Formula	Space group	System	Functional	Volume [Å³/atom]	experiment
rock-salt VO	Fm-3m	-	r2SCAN+rVV10	10	volume = 8.57 Å³/atom (diffraction)
CaCO₃	No. 150	-	DFT (r2SCAN)	12	CaCO3 (R-3c): volume = 12.25 Å³/atom (297 K, diffraction)
CoBiGeO₅	No. 14	-	r2SCAN+U+rVV10	13	-
YAgSi	Pnma	-	DFT-PBEsol	19	-
BaLaCrO4	I4mm	-	r2SCAN+U	14	-
NbSnSrN₃	No. 164	-	DFT (r2SCAN)	17	-
ZnRh₂Sc₂	No. 71	-	DFT (r2SCAN)	17	-
CuCa₂LiN₂	No. 136	-	r2SCAN+rVV10	15	-
MgS	No. 186	-	DFT (LDA)	22	MgS (Fm-3m): volume = 17.61 Å³/atom (diffraction)
AlBPSb	No. 156	(0001) biaxial strain, ε = -1%	r2SCAN+D3(BJ)	19	-
Ir₄KO₈	No. 87	-	DFT (r2SCAN)	12	volume = 12.23 Å³/atom (110 K, diffraction)
Ti3HfIn2	P4/mmm	-	r2SCAN-L	19	-